DFT results

Y2W2O7 [Imma, no. 74] by r²SCAN+U => total magnetic moment per atom 0.2 μB per atom
Mn3Co4Ge [I4/mmm, no. 139] by DFT-r2SCAN => G 116 GPa, Young's modulus E 293 GPa
LuMn2Si2 [I4/mmm] by DFT-r2SCAN => total magnetic moment per atom 0.9 μB per atom
AgAuTe [C2/m], (001) surface by DFT-r2SCAN => E_surf 0.2 J m-2
Ca2BiI [R-3m, no. 166] by DFT (LDA) => bulk modulus B 31 GPa
Yb2CoFeO6 [C2/m, no. 12] by r²SCAN+U => n(Yb 5d) per atom summed over filled states 1.1, mean energy of the filled ytterbium 5d states measured from the valence band edge -3.63 eV, n(Yb 4f) per atom summed over filled states 13.1, mean energy of the filled ytterbium 4f states measured from the valence band edge -1.96 eV, n(Co 3d) per atom summed over filled states 7.1, mean energy of the filled cobalt 3d states measured from the valence band edge -2.42 eV
Li2NpGeSe4 [P2/m, no. 10] by DFT-r2SCAN => effective hole mass along a direction tilted 4° from the normal to the a–b plane 0.50 m₀, hole effective mass along b 0.51 m₀, valence-band hole effective mass at an angle of 4° to a 1.1 m₀
cubic Rb3AuO (110) on tetragonal CuInS2 (110) by r²SCAN+rVV10 with HSE06 band edges => valence-band offset (Rb3AuO minus CuInS2) 0.908 eV, conduction-band offset (Rb3AuO minus CuInS2) 0.693 eV
Co4AsP3Te4 [Cm, no. 8] by DFT-HSE06 => DOS near E_F (about ±0.4 eV) 0.108 states/eV per atom
Na2Ba6Nb2O9(PO4)2 [P-3m1, no. 164] by DFT-r2SCAN => E_hull 0.0 meV per atom, cohesive energy 5.89 eV/atom, mass density 5.40 g/cm3
SrCaCuSb2 [Cmc21, no. 36] by r²SCAN+rVV10 (remark: metallic, and in good metals electrons carry most of the heat) => K/μ 1.96, P-wave velocity V_P 3.77 km/s, sound velocity v_T (shear mode) 2.08 km/s, Debye velocity 2.32 km/s, Debye characteristic temperature 227 K, minimum lattice thermal conductivity κ_min 0.48 W m-1 K-1
SrCaVWO6 (013) [P-1, no. 2] by DFT-r2SCAN => E_surf 1.4 J m-2
Au3In [I4/mmm, no. 139] by DFT-r2SCAN => atomic volume 18 Å3/atom; vs experiment: Au3In (Pmmn): volume = 17.98 Å³/atom (diffraction)
P4O6S [P21/c, no. 14] by DFT-HSE06 => calculated E_gap 4.6 eV
Y2Ir4InSi3 [P-4m2] by DFT-r2SCAN => maximum ρλ over the transport axes 19.0 ×10⁻¹⁶ Ω m²
NiPS3 [C2/m, no. 12] by r²SCAN+rVV10 => ΔH_f -0.4 eV/atom
InAl3As4 [P-43m], As vacancy by DD-RSH-CAM => (+1/+3) transition level above the valence band 0.34 eV, (+1/+3) transition level below the conduction band 1.95 eV, (0/+1) donor level above the valence band 1.39 eV, (0/+1) donor level below the conduction band 0.90 eV, (−1/0) acceptor level above the valence band 1.44 eV, (−1/0) acceptor level below the conduction band 0.85 eV
V2CoRh [P4/mmm] by r²SCAN + SOC => magneto-crystalline anisotropy energy density K_MCA 0.20 MJ/m³, magnetic anisotropy ΔE 0.064 meV per magnetic atom
CaCu2Ag2 [I4/mmm, no. 139] by optB88-vdW => atomic volume 19 Å3/atom
FeUCl6 [C2/m, no. 12] by r²SCAN+U+rVV10 => m_e* at 16° from [10−1] 13 m₀, electron effective mass along the b axis 16 m₀, m_e* at 16° from [101] 21 m₀
TlCuFeF6 [C2, no. 5] by r²SCAN+U => total magnetic moment per atom 0.0 μB per atom
LaNb(PO4)2(SO4) [Cc, no. 9] by DFT-r2SCAN => ΔH_f -2.5 eV/atom
C9H5Cl2NO [P2/c, no. 13] by r²SCAN + SOC => r2SCAN+SOC band gap 2.34 eV
NaErSe2 [R-3m, no. 166], 300 K by DFT-r2SCAN => median heat-carrier speed in the most thermally conductive direction 1.4 km/s, median lifetime of heat-carrying phonons along the direction of highest thermal conductivity 11 ps
V5MoFe4 [P4/mmm] by DFT-PBEsol (remark: doubtful) => DOS spin polarization near E_F 47.56 %
CuCd2GaTe4 [I-42m] by r²SCAN+rVV10 => calculated E_gap 0.8 eV
PdPt3S8 [R-3m, no. 166] by DFT-HSE06 => ion-clamped dielectric constant 11.4, n 3.37, optical birefringence 1.338, electronic zero-frequency reflectivity R(0) 0.294, electronic polarizability α_e 43.9 Å³ per formula unit
Ta2O3(TeO3)2 [P21/c, no. 14], antisite tantalum on the tellurium sublattice, at (0.46, 0.06, 0.83), Wyckoff 4e, for the growth condition that minimizes the defect's E_f by r²SCAN with HSE06 band edges => formation energy E_f of the defect with charge 0 for a Fermi level at the top of the valence band 2.74 eV, formation energy E_f of the defect with charge -2 for a Fermi level at the top of the valence band 10.24 eV, formation energy E_f of the defect with charge -3 for a Fermi level at the top of the valence band 14.17 eV
Ag2HgSI2 [Cmc21, no. 36] by r²SCAN + SOC => intrinsic thermopower at 900 K with a scattering rate proportional to the density of states -929 μV K⁻¹
AgHg3SbO6 [R-3c] by DFT-r2SCAN => average phonon frequency of the Ag atoms 64 cm-1, average phonon frequency of the Hg atoms 91 cm-1, average phonon frequency of the Sb atoms 227 cm-1, average phonon frequency of the O atoms 419 cm-1
LaCo3CuC [P6/mmm, no. 191] by DFT-r2SCAN => elastic stiffness C11 273 GPa, elastic stiffness C12 120 GPa, elastic stiffness C13 72.7 GPa, elastic stiffness C33 298 GPa, elastic stiffness C44 60.2 GPa
HfZr2TiO8 [P-42m, no. 111], +1% biaxial strain parallel to (100), zero out-of-plane strain by DFT-r2SCAN => ΔE vs. the undeformed cell 3.632 meV per atom, mean in-plane stress (negative in compression) 5.227 GPa